zinc-blende BP (space group F-43m)
functional: PBEsol
ΔE relative to the WZ phase: -9.58 meV/atom

CaNiGe₂O₆ (space group C2/c)
functional: r2SCAN+U
net magnetic moment μ: 0.00 μB/atom

AlBNAs (space group R3m), uniaxial strain ε = -3% along [0001]
functional: HSE06
calculated band gap: 1.21 eV

NbTaW₂ (space group P4/mmm)
functional: PBEsol
crystallographic density D_x: 16.15 g/cm³
average distance from each atom to its closest neighbor: 2.777 Å
unit-cell edge length a: 4.538 Å
lattice parameter c: 3.203 Å
Nb-site bond length averaged over the 8 nearest neighbours: 2.777 Å

cubic SnO₂ (space group Pa-3)
functional: r2SCAN
volume: 11.1 Å³ per atom
measured: SnO2 (P42/mnm): volume = 11.97 Å³/atom (diffraction)

C15 LaNi₂ (space group Fd-3m)
functional: r2SCAN
electron-phonon coupling constant λ: 0.364
electron MFP at room temperature: 4.910 nm

β-Mg₃As₂
functional: PBE
crystallographic density D_x: 3.42 g/cm³
formation energy ΔE_cp relative to the most competing phases: 19 meV/atom
cohesive energy per atom: 2.70 eV per atom
measured: Mg3As2 (phase not stated): density = 3.15 g/cm³ (298 K)

PtTe (space group R-3m)
functional: r2SCAN+rVV10
spectral width of the hyperbolic region: 0.00 eV
chroma: 7
CIE 1976 lightness (L*): 83
color coordinate a*: -2
b* color value (+ yellow, − blue): 6
smallest principal plasma frequency ħω_p: 5.08 eV